DFT (r2SCAN) run on Ba₂SrMg₂ (Cmmm) finished: shortest Sr–Mg distance = 3.62 Å, shortest Ba–Mg distance = 3.76 Å
r2SCAN+U run on SrCuZnF₇ (P2₁/c) finished: density = 4.83 g/cc, energy above the lowest-energy combination of other phases = -21 meV/atom
r2SCAN+U run on LaNiO₃ (R3̄c) (remark: metallic, and in good metals electrons carry most of the heat) finished: Pugh's ductility index (B/G) = 2.29, P-wave velocity V_P = 6.20 km/s, transverse sound velocity = 3.26 km/s, average elastic wave velocity v_m = 3.64 km/s, T_Debye = 482 K, lower limit of lattice thermal conductivity = 1.4 W m-1 K-1 [measured: Debye temperature = 465 K (rhombohedral perovskite, single crystal, calorimetric, specific heat)]
DFT (r2SCAN) run on Zr5N2 (C2/c) finished: atomic volume = 17.3 Å³ per atom
DFT (r2SCAN) run on Zr₆FeZn (I4/mmm) finished: average Bader volume per Zr atom = 20.5 Å^3, average Bader volume per Fe atom = 20.5 Å^3, average Bader volume per Zn atom = 20.0 Å^3
DFT (r2SCAN) run on Pt₂CuAg (R3m) finished: Re ε_r at 633 nm wavelength = -9.7, imaginary part of the relative permittivity at 633 nm = 17
r2SCAN+rVV10 run on Ba2PdAl (R3m) finished: absolute value of eQV_zz/h at the aluminum nucleus = 4.99 MHz, maximum aluminum nuclear quadrupole resonance (NQR) frequency = 1.50 MHz
DFT (PBEsol) run on AgCuZnGeTe4 (I-4) (remark: without LO-TO splitting) finished: ω_max(Γ) = 216 1/cm